Reported measurements

Measurements on Ga2Ge4Pb3O14 (P321, 23 atoms per cell, diffraction) yield a cell volume of 306.6 Å³.
By experiment, one obtains for Rb2TeW3O12 (P31c, 36 atoms per cell, diffraction) a cell volume of 556.5 Å³.
By experiment, one obtains for EuCuSb (P63/mmc, 6 atoms per cell) a cell volume of 150.6 Å³.
By experiment, one obtains for Cu2HgI4 (P-42m, Z = 1, diffraction) a cell volume of 226.8 Å³.
By experiment, one obtains for CeInAu2 (Fm-3m, 16 atoms per cell, diffraction) a cell volume of 356.4 Å³.
Measurements on ThSiO4 (thorite, I41/amd, Z = 4, synthetic, higher-temperature synthesis, x-ray diffraction) yield a cell volume of 316.3 Å³.
Measurements on TlNiCl3 (P63/mmc, Z = 2, X-ray powder photographs) yield a cell volume of 239.9 Å³.
Measurements on Mg2TiO4 (spinel, Fd-3m, 56 atoms per cell, inverse spinel) yield a cell volume of 601.2 Å³.
Measurements on ScRu3C (filled Cu3Au type, Pm-3m, 5 atoms per cell, slightly carbon-deficient ScRu3C1-x, in equilibrium with Ru and C) yield a cell volume of 65.5 Å³.
Measurements on BaZnSnS4 (Fdd2, 224 atoms per cell, diffraction) yield a cell volume of 5999 Å³.
Measurements on LaBr2 (P63/mmc, 6 atoms per cell, diffraction) yield a cell volume of 202.2 Å³.
By experiment, one obtains for NiGa (CsCl type, Pm-3m, Z = 1) a cell volume of 24.14 Å³.